{"compound": "hexagonal VB2", "system": "at 15 GPa", "method": "DFT-PBE", "lowest ω_opt(Γ) (< 0 if imaginary) [1/cm]": 507.8, "average linear thermal expansion coefficient at 300 K [10⁻⁶/K]": 4.496, "CTE perpendicular to c at 300 K [10⁻⁶/K]": 2.776, "αc at 300 K [10⁻⁶/K]": 7.938, "Grüneisen constant γ at 300 K": 1.413, "heat capacity Cp at 300 K [J/(mol K)]": 44.01, "measured": "VB2 (P6/mmm) at ambient pressure: linear thermal expansion coefficient 7.6 10⁻⁶/K (300 to 1300 K), linear thermal expansion coefficient 4.7 10⁻⁶/K (in the basal plane, 300 K, high-temperature X-ray powder diffraction), linear thermal expansion coefficient 7.6 10⁻⁶/K, heat capacity 46.98 J/(mol K) (298 K)"}
{"compound": "Li2AgIn", "space_group": "F-43m", "method": "PET-OMAD-S (machine-learned potential)", "lowest ω_opt(Γ) (< 0 if imaginary) [1/cm]": 125.5, "average linear thermal expansion coefficient at 300 K [10⁻⁶/K]": 23.78, "Grüneisen constant γ at 300 K": 1.572, "heat capacity Cp at 300 K [J/(mol K)]": 94.24, "third-law entropy at 298.15 K [J/(mol K)]": 133.40}
{"compound": "LiCu2Si", "space_group": "Fm-3m", "method": "PET-OMAD-S (machine-learned potential)", "lowest ω_opt(Γ) (< 0 if imaginary) [1/cm]": 130.9, "average linear thermal expansion coefficient at 300 K [10⁻⁶/K]": 19.87, "Grüneisen constant γ at 300 K": 2.040, "heat capacity Cp at 300 K [J/(mol K)]": 90.52, "third-law entropy at 298.15 K [J/(mol K)]": 111.16}
{"compound": "AlBAs2", "space_group": "R3m", "method": "DFT-PBEsol", "lowest ω_opt(Γ) (< 0 if imaginary) [1/cm]": 84.69, "average linear thermal expansion coefficient at 300 K [10⁻⁶/K]": 5.206, "CTE perpendicular to c at 300 K [10⁻⁶/K]": 6.219, "αc at 300 K [10⁻⁶/K]": 3.180, "Grüneisen constant γ at 300 K": 0.746, "heat capacity Cp at 300 K [J/(mol K)]": 82.08}
{"compound": "WC-type MoC", "method": "PET-OMAD-S (machine-learned potential)", "lowest ω_opt(Γ) (< 0 if imaginary) [1/cm]": 579.9, "average linear thermal expansion coefficient at 300 K [10⁻⁶/K]": 4.550, "CTE perpendicular to c at 300 K [10⁻⁶/K]": 4.340, "αc at 300 K [10⁻⁶/K]": 4.971, "Grüneisen constant γ at 300 K": 1.508, "heat capacity Cp at 300 K [J/(mol K)]": 35.70, "measured": "MoC (hexagonal): linear thermal expansion coefficient 5.76 10⁻⁶/K; MoC (phase not stated): linear thermal expansion coefficient 5.67 10⁻⁶/K (298 to 1273 K), linear thermal expansion coefficient 5.95 10⁻⁶/K (273 to 1073 K), heat capacity 30.9 J/(mol K) (298.15 K)"}
{"compound": "fluorite-type SrCl2", "method": "DFT-PBEsol", "lowest ω_opt(Γ) (< 0 if imaginary) [1/cm]": 140.7, "average linear thermal expansion coefficient at 300 K [10⁻⁶/K]": 23.35, "Grüneisen constant γ at 300 K": 1.842, "heat capacity Cp at 300 K [J/(mol K)]": 74.79, "third-law entropy at 298.15 K [J/(mol K)]": 114.24, "measured": "linear thermal expansion coefficient 24.2 10⁻⁶/K (300 K, cast, smoothed values, fused quartz push-rod dilatometry), heat capacity 79.19 J/(mol K) (298 K), standard entropy 117 J/(mol K) (298 K)"}
{"compound": "NbP", "space_group": "I41md", "system": "at 3 GPa", "method": "PET-OMAD-S (machine-learned potential)", "lowest ω_opt(Γ) (< 0 if imaginary) [1/cm]": 174.0, "average linear thermal expansion coefficient at 300 K [10⁻⁶/K]": 6.612, "Grüneisen constant γ at 300 K": 1.601, "heat capacity Cp at 300 K [J/(mol K)]": 43.34, "third-law entropy at 298.15 K [J/(mol K)]": 44.18}
{"compound": "zircon-type LuVO4", "space_group": "I41/amd", "method": "DFT-PBEsol", "lowest ω_opt(Γ) (< 0 if imaginary) [1/cm]": 89.94, "average linear thermal expansion coefficient at 300 K [10⁻⁶/K]": 3.861, "Grüneisen constant γ at 300 K": 0.693, "heat capacity Cp at 300 K [J/(mol K)]": 112.20, "third-law entropy at 298.15 K [J/(mol K)]": 122.34, "measured": "linear thermal expansion coefficient 6.34 10⁻⁶/K (zircon, 298 to 1273 K, average over axes, high-temperature XRD)"}
{"compound": "A15 V3Si", "space_group": "Pm-3n", "method": "DFT-PBEsol", "lowest ω_opt(Γ) (< 0 if imaginary) [1/cm]": 91.86, "average linear thermal expansion coefficient at 300 K [10⁻⁶/K]": 7.203, "Grüneisen constant γ at 300 K": 1.485, "heat capacity Cp at 300 K [J/(mol K)]": 92.96, "third-law entropy at 298.15 K [J/(mol K)]": 97.16, "measured": "linear thermal expansion coefficient 8 10⁻⁶/K (293 to 893 K), heat capacity 91.38 J/(mol K) (polycrystal, 298.15 K, about 99% pure, 1% V5Si3), standard entropy 97.9 J/(mol K) (cubic, 298 K)"}
{"compound": "AlB2P2As", "space_group": "I-4m2", "method": "DFT-PBEsol", "lowest ω_opt(Γ) (< 0 if imaginary) [1/cm]": 143.1, "average linear thermal expansion coefficient at 300 K [10⁻⁶/K]": 3.604, "Grüneisen constant γ at 300 K": 0.663, "heat capacity Cp at 300 K [J/(mol K)]": 108.84, "third-law entropy at 298.15 K [J/(mol K)]": 96.78}
{"compound": "wurtzite BP", "system": "at 16 GPa", "method": "PET-OMAD-S (machine-learned potential)", "lowest ω_opt(Γ) (< 0 if imaginary) [1/cm]": 174.4, "average linear thermal expansion coefficient at 300 K [10⁻⁶/K]": 2.073, "CTE perpendicular to c at 300 K [10⁻⁶/K]": 1.557, "αc at 300 K [10⁻⁶/K]": 3.105, "Grüneisen constant γ at 300 K": 0.628, "heat capacity Cp at 300 K [J/(mol K)]": 28.16, "measured": "BP (F-43m) at ambient pressure: heat capacity 31.34 J/(mol K) (300 K, handbook value); BP (zincblende, F-43m) at ambient pressure: linear thermal expansion coefficient 3.65 10⁻⁶/K"}
{"compound": "HfPdPb", "space_group": "F-43m", "method": "DFT-PBEsol", "lowest ω_opt(Γ) (< 0 if imaginary) [1/cm]": 127.7, "average linear thermal expansion coefficient at 300 K [10⁻⁶/K]": 8.504, "Grüneisen constant γ at 300 K": 1.730, "heat capacity Cp at 300 K [J/(mol K)]": 73.35, "third-law entropy at 298.15 K [J/(mol K)]": 119.64, "birefringence n∥ − n⊥ relative to the optic axis": 0.000}
{"compound": "4H-Ge", "method": "PET-OMAD-S (machine-learned potential)", "lowest ω_opt(Γ) (< 0 if imaginary) [1/cm]": 48.00, "average linear thermal expansion coefficient at 300 K [10⁻⁶/K]": 10.04, "CTE perpendicular to c at 300 K [10⁻⁶/K]": 8.136, "αc at 300 K [10⁻⁶/K]": 13.85, "Grüneisen constant γ at 300 K": 1.115, "heat capacity Cp at 300 K [J/(mol K)]": 23.42, "measured": "Ge (Fd-3m): linear thermal expansion coefficient 5.8 10⁻⁶/K (300 K), Grüneisen parameter 0.7 (single crystal, from expansion and compressibility), heat capacity 22.5 J/(mol K) (historical 1886 measurement); Ge (diamond cubic, Fd-3m): linear thermal expansion coefficient 6 10⁻⁶/K (300 K)"}
{"compound": "antiperovskite Sc3InC", "method": "PET-OMAD-S (machine-learned potential)", "lowest ω_opt(Γ) (< 0 if imaginary) [1/cm]": 138.0, "average linear thermal expansion coefficient at 300 K [10⁻⁶/K]": 7.667, "Grüneisen constant γ at 300 K": 1.152, "heat capacity Cp at 300 K [J/(mol K)]": 109.90, "third-law entropy at 298.15 K [J/(mol K)]": 133.00}
{"compound": "LiNi2Sn", "space_group": "Fm-3m", "method": "DFT-PBEsol", "lowest ω_opt(Γ) (< 0 if imaginary) [1/cm]": 154.5, "average linear thermal expansion coefficient at 300 K [10⁻⁶/K]": 13.43, "Grüneisen constant γ at 300 K": 1.727, "heat capacity Cp at 300 K [J/(mol K)]": 93.16, "third-law entropy at 298.15 K [J/(mol K)]": 121.16}
{"compound": "AlBNAs", "space_group": "R3m", "method": "DFT-PBEsol", "lowest ω_opt(Γ) (< 0 if imaginary) [1/cm]": 151.8, "average linear thermal expansion coefficient at 300 K [10⁻⁶/K]": 3.959, "CTE perpendicular to c at 300 K [10⁻⁶/K]": 4.354, "αc at 300 K [10⁻⁶/K]": 3.171, "Grüneisen constant γ at 300 K": 0.805, "heat capacity Cp at 300 K [J/(mol K)]": 67.48}
{"compound": "Ga3Sb2As", "space_group": "I-4m2", "method": "PET-OMAD-S (machine-learned potential)", "lowest ω_opt(Γ) (< 0 if imaginary) [1/cm]": 53.10, "average linear thermal expansion coefficient at 300 K [10⁻⁶/K]": 6.163, "Grüneisen constant γ at 300 K": 0.660, "heat capacity Cp at 300 K [J/(mol K)]": 142.62, "third-law entropy at 298.15 K [J/(mol K)]": 223.56}
{"compound": "monoclinic ZrO2", "space_group": "P21/c", "system": "at 3 GPa", "method": "DFT-PBEsol", "lowest ω_opt(Γ) (< 0 if imaginary) [1/cm]": 134.1, "average linear thermal expansion coefficient at 300 K [10⁻⁶/K]": 5.570, "Grüneisen constant γ at 300 K": 0.905, "heat capacity Cp at 300 K [J/(mol K)]": 56.31, "third-law entropy at 298.15 K [J/(mol K)]": 49.20, "measured": "ZrO2 (P21/c) at ambient pressure: heat capacity 55.5 J/(mol K) (298 K, unstabilized); ZrO2 (monoclinic, P21/c) at ambient pressure: linear thermal expansion coefficient 8 10⁻⁶/K (298 to 1353 K); ZrO2 (α, P21/c) at ambient pressure: standard entropy 12.03 cal/(mol K) (298 K)"}
{"compound": "MgAgAs-type LuNiSb", "method": "PET-OMAD-S (machine-learned potential)", "lowest ω_opt(Γ) (< 0 if imaginary) [1/cm]": 155.9, "average linear thermal expansion coefficient at 300 K [10⁻⁶/K]": 11.23, "Grüneisen constant γ at 300 K": 1.739, "heat capacity Cp at 300 K [J/(mol K)]": 73.17, "third-law entropy at 298.15 K [J/(mol K)]": 112.32}
{"compound": "tetragonal TiH2", "method": "DFT-PBEsol", "lowest ω_opt(Γ) (< 0 if imaginary) [1/cm]": 1144, "average linear thermal expansion coefficient at 300 K [10⁻⁶/K]": 5.388, "Grüneisen constant γ at 300 K": 1.097, "heat capacity Cp at 300 K [J/(mol K)]": 27.756, "third-law entropy at 298.15 K [J/(mol K)]": 27.021, "measured": "heat capacity 30.3 J/(mol K) (298.15 K), standard entropy 29.7 J/(mol K) (298.15 K); TiH2 (Fm-3m): linear thermal expansion coefficient 12.53 10⁻⁶/K (powder, 303 to 673 K, in-situ EXAFS)"}
{"compound": "LiPdGa2", "space_group": "Fm-3m", "method": "DFT-PBEsol", "lowest ω_opt(Γ) (< 0 if imaginary) [1/cm]": 147.9, "average linear thermal expansion coefficient at 300 K [10⁻⁶/K]": 18.66, "Grüneisen constant γ at 300 K": 2.036, "heat capacity Cp at 300 K [J/(mol K)]": 95.56, "third-law entropy at 298.15 K [J/(mol K)]": 134.36}
{"compound": "theta-Al2Cu", "space_group": "I4/mcm", "method": "PET-OMAD-S (machine-learned potential)", "lowest ω_opt(Γ) (< 0 if imaginary) [1/cm]": 133.2, "average linear thermal expansion coefficient at 300 K [10⁻⁶/K]": 18.21, "CTE perpendicular to c at 300 K [10⁻⁶/K]": 17.31, "αc at 300 K [10⁻⁶/K]": 20.01, "Grüneisen constant γ at 300 K": 2.093, "heat capacity Cp at 300 K [J/(mol K)]": 71.43, "measured": "linear thermal expansion coefficient 16.1 10⁻⁶/K, heat capacity 73.56 J/(mol K) (290 to 373 K, mean over 17-100 C)"}
{"compound": "fluorite-type AuGa2", "method": "PET-OMAD-S (machine-learned potential)", "lowest ω_opt(Γ) (< 0 if imaginary) [1/cm]": 140.5, "average linear thermal expansion coefficient at 300 K [10⁻⁶/K]": 15.29, "Grüneisen constant γ at 300 K": 1.805, "heat capacity Cp at 300 K [J/(mol K)]": 74.40, "third-law entropy at 298.15 K [J/(mol K)]": 128.61}
{"compound": "AuCu3-type ScIn3", "space_group": "Pm-3m", "method": "DFT-PBEsol", "lowest ω_opt(Γ) (< 0 if imaginary) [1/cm]": 90.38, "average linear thermal expansion coefficient at 300 K [10⁻⁶/K]": 19.00, "Grüneisen constant γ at 300 K": 2.029, "heat capacity Cp at 300 K [J/(mol K)]": 101.72, "third-law entropy at 298.15 K [J/(mol K)]": 169.84}
{"compound": "rhombohedral Al4C3", "space_group": "R-3m", "method": "DFT-PBEsol", "lowest ω_opt(Γ) (< 0 if imaginary) [1/cm]": 167.8, "average linear thermal expansion coefficient at 300 K [10⁻⁶/K]": 5.764, "CTE perpendicular to c at 300 K [10⁻⁶/K]": 5.289, "αc at 300 K [10⁻⁶/K]": 6.713, "Grüneisen constant γ at 300 K": 1.191, "heat capacity Cp at 300 K [J/(mol K)]": 117.04, "measured": "heat capacity 116.8 J/(mol K) (298 K)"}
{"compound": "ilmenite-type MgSnO3", "space_group": "R-3", "method": "PET-OMAD-S (machine-learned potential)", "lowest ω_opt(Γ) (< 0 if imaginary) [1/cm]": 148.4, "average linear thermal expansion coefficient at 300 K [10⁻⁶/K]": 7.712, "Grüneisen constant γ at 300 K": 1.212, "heat capacity Cp at 300 K [J/(mol K)]": 95.90, "third-law entropy at 298.15 K [J/(mol K)]": 84.70}
{"compound": "antifluorite K2Te", "method": "DFT-PBEsol", "lowest ω_opt(Γ) (< 0 if imaginary) [1/cm]": 105.0, "average linear thermal expansion coefficient at 300 K [10⁻⁶/K]": 27.62, "Grüneisen constant γ at 300 K": 1.289, "heat capacity Cp at 300 K [J/(mol K)]": 75.96, "third-law entropy at 298.15 K [J/(mol K)]": 144.57}
{"compound": "wulfenite (PbMoO4)", "space_group": "I4_1/a", "method": "DFT-PBEsol", "lowest ω_opt(Γ) (< 0 if imaginary) [1/cm]": 63.73, "average linear thermal expansion coefficient at 300 K [10⁻⁶/K]": 15.84, "Grüneisen constant γ at 300 K": 1.580, "heat capacity Cp at 300 K [J/(mol K)]": 120.72, "third-law entropy at 298.15 K [J/(mol K)]": 159.30, "measured": "linear thermal expansion coefficient 18.7 10⁻⁶/K (powder, 298 to 1173 K, high-temperature X-ray diffraction), Grüneisen parameter 1.393 (298 K, Hill average from single-crystal elastic constants, ultrasonic pulse), heat capacity 119.7 J/(mol K) (298.15 K, evaluated compilation), standard entropy 38.5 cal/(mol K) (single crystal, 298 K)"}
{"compound": "AlB2-type ScB2", "method": "DFT-PBEsol", "lowest ω_opt(Γ) (< 0 if imaginary) [1/cm]": 427.5, "average linear thermal expansion coefficient at 300 K [10⁻⁶/K]": 5.654, "CTE perpendicular to c at 300 K [10⁻⁶/K]": 4.321, "αc at 300 K [10⁻⁶/K]": 8.320, "Grüneisen constant γ at 300 K": 1.240, "heat capacity Cp at 300 K [J/(mol K)]": 48.87, "measured": "linear thermal expansion coefficient 7.1 10⁻⁶/K (293 to 873 K, average over directions), linear thermal expansion coefficient 4.9 10⁻⁶/K (along c, 303 to 1373 K)"}
{"compound": "B20 PtAl", "space_group": "P213", "system": "at 7.5 GPa", "method": "PET-OMAD-S (machine-learned potential)", "lowest ω_opt(Γ) (< 0 if imaginary) [1/cm]": 101.0, "average linear thermal expansion coefficient at 300 K [10⁻⁶/K]": 8.798, "Grüneisen constant γ at 300 K": 2.169, "heat capacity Cp at 300 K [J/(mol K)]": 45.72, "third-law entropy at 298.15 K [J/(mol K)]": 59.24}
{"compound": "Li2SiO3", "space_group": "Cmc2_1", "method": "DFT-PBEsol", "lowest ω_opt(Γ) (< 0 if imaginary) [1/cm]": 202.4, "average linear thermal expansion coefficient at 300 K [10⁻⁶/K]": 12.20, "Grüneisen constant γ at 300 K": 1.040, "heat capacity Cp at 300 K [J/(mol K)]": 100.38, "third-law entropy at 298.15 K [J/(mol K)]": 79.80, "measured": "linear thermal expansion coefficient 11 10⁻⁶/K (293 to 873 K), heat capacity 99.1 J/(mol K) (298 K), standard entropy 79.8 J/(mol K) (298.15 K, evaluated compilation)"}
{"compound": "wurtzite CdTe", "space_group": "P6_3mc", "method": "DFT-PBEsol", "lowest ω_opt(Γ) (< 0 if imaginary) [1/cm]": 27.06, "average linear thermal expansion coefficient at 300 K [10⁻⁶/K]": 4.720, "CTE perpendicular to c at 300 K [10⁻⁶/K]": 4.711, "αc at 300 K [10⁻⁶/K]": 4.737, "Grüneisen constant γ at 300 K": 0.496, "heat capacity Cp at 300 K [J/(mol K)]": 48.80, "measured": "CdTe (F-43m): linear thermal expansion coefficient 5 10⁻⁶/K (298 K, approximate value), linear thermal expansion coefficient 4.9 10⁻⁶/K (300 K), Grüneisen parameter -0.85 (limit T to 0 K, from thermal data); CdTe (zincblende, F-43m): linear thermal expansion coefficient 4.9 10⁻⁶/K (average), heat capacity 49.4 J/(mol K) (300 K)"}